Computed values

* tetragonal Ba2Mn2SbPF2 in P4mm: r²SCAN E_form -2.15 eV atom⁻¹
* triclinic CaP3 in P-1: r2SCAN+rVV10 E_form -0.77 eV atom⁻¹
* monoclinic LiWO2N in Cc: r2SCAN+rVV10 E_form -1.76 eV atom⁻¹
* kagome CsTi3Bi5: PBEsol E_form -0.34 eV atom⁻¹
* monoclinic ZnSe2O4 in C2: r2SCAN+rVV10 E_form -0.90 eV atom⁻¹
* normal spinel Li2ZnCl4: r²SCAN E_form -1.78 eV atom⁻¹
* TmAgZn in Pnma: r²SCAN E_form -0.35 eV atom⁻¹
* NaHSe in R3m: r²SCAN E_form -0.71 eV atom⁻¹ [experiment: NaHSe (II, R-3m): formation enthalpy = -27.8 kcal/mol]
* rhombohedral Ba3Hf2GeO9 in R-3m: r2SCANh E_form -3.27 eV atom⁻¹
* rhombohedral CeZnPN in R-3m: r2SCAN+rVV10 E_form -1.20 eV atom⁻¹
* monoclinic K2CN2 in P21: r²SCAN E_form -0.57 eV atom⁻¹
* trigonal TaVBr6 in P-31m: r2SCAN+rVV10 E_form -1.11 eV atom⁻¹
* Li2NiCrO4 in Cmmm: r2SCAN+U E_form -1.89 eV atom⁻¹
* monoclinic Ca(BF4)F in C2/c: PBE E_form -3.33 eV atom⁻¹
* Sr2YTaO6 in Fm-3m: r2SCANh E_form -3.42 eV atom⁻¹
* monoclinic ordered Hf0.5Ti0.5O2 in P2/c: PBE E_form -3.29 eV atom⁻¹ [experiment: HfTiO4 (orthorhombic alpha-PbO2 type, disordered, Pbcn): formation enthalpy = -2034 kJ/mol, or -3.513 eV/atom (powder, 298 K, oxide-melt solution calorimetry with tabulated oxide enthalpies)]
* ThB12 in Fm-3m: r²SCAN E_form -0.26 eV atom⁻¹
* triclinic KMo2S4 in P-1: r²SCAN E_form -1.07 eV atom⁻¹
* LiLuMgSe3 in R3m: r2SCAN+rVV10 E_form -1.73 eV atom⁻¹
* tetragonal TlFeS2 in I-42d: r²SCAN E_form -0.54 eV atom⁻¹
* InGaPAs in P3m1: PBEsol E_form -0.25 eV atom⁻¹
* PbICl in Pnma: rev-vdW-DF2 E_form -0.99 eV atom⁻¹
* BaMg4Cd4 in I4/mmm: r2SCAN+rVV10 E_form -0.18 eV atom⁻¹
* orthorhombic TiGe2SiO8 in Pmmn: SCAN (remark: doubtful: it includes the strain energy of another functional's geometry) E_form -2.48 eV atom⁻¹